Computed values

K2Pu2F7 in Cmmm, orthorhombic
functional: DFT (r2SCAN)
magnetization M: 1.0 μ_B/atom

LuBO3 in P63/m
functional: PBE0
theoretical direct gap E_g^dir: 5.45 eV
ρ_calc: 5.50 g/cc
decomposition energy ΔE_d (compound minus competing phases): 144 meV atom⁻¹
measured: LuBO3 (phase not stated): density 6.9 g/cm³

HfCuCd in P4/nmm, tetragonal
functional: DFT (r2SCAN)
c-axis resistivity scaling figure of merit (ρ_0λ): 19.80 10⁻¹⁶ Ω m²

Mn6NiRh in P4/mmm
functional: DFT (r2SCAN)
d ln M/d ln V: 0.68
inverse volume compressibility: 115 GPa

RbNa(NH2)2 in Pnma, orthorhombic
functional: r2SCAN+rVV10
formation energy from the elements: -0.5 eV/atom

CdZrBr6 in P-31c
functional: a hybrid's calculation of manganese's light (HSE06 ΔSCF on r2SCAN+U's structure, scaled to measurement)
luminescence energy of divalent manganese: 1.908 eV

MgVO3 in Cmcm, (010) surface, ending in O over MgV, from the bulk band edges
functional: DFT (r2SCAN)
valence band maximum below the vacuum level: 5.6 eV

NiAs-type BaO in P63/mmc
functional: hybrid DFT (HSE06)
theoretical lowest direct band-gap energy E_dir: 3.867 eV
arithmetic mean of the Voigt and Reuss shear moduli: 29.68 GPa
Young's modulus (Voigt–Reuss–Hill average): 78.38 GPa
elastic tensor component C11: 114.7 GPa
elastic tensor component C12: 64.05 GPa
elastic tensor component C13: 31.42 GPa
measured: BaO (Fm-3m): shear modulus 35.4 GPa; BaO (NaCl type, Fm-3m): smallest direct gap 3.98 eV (single crystal, 2 K, direct gap at X point)

cubic PbS(100) grown on orthorhombic SrHfO3(010)
functional: r2SCAN+rVV10
interfacial work of separation: 1.40 J/m2
smallest cross-interface atomic separation: 2.67 angstrom
interface dipole: 0.32 eV

MnFe5Pt6 in Cmmm
functional: DFT (r2SCAN)
absolute local spin moment on Mn including SOC: 3.95 μB
absolute local spin moment on Fe including SOC: 3.29 μB

BaBe2(BO3)2 in Fddd
functional: DFT (r2SCAN)
single-crystal elastic constant C44: 24.3 GPa
single-crystal elastic constant C55: 54.3 GPa
single-crystal elastic constant C66: 18.5 GPa

ZnMoN2 in R3m, rhombohedral
functional: hybrid DFT (HSE06)
theoretical bandgap: 0.6 eV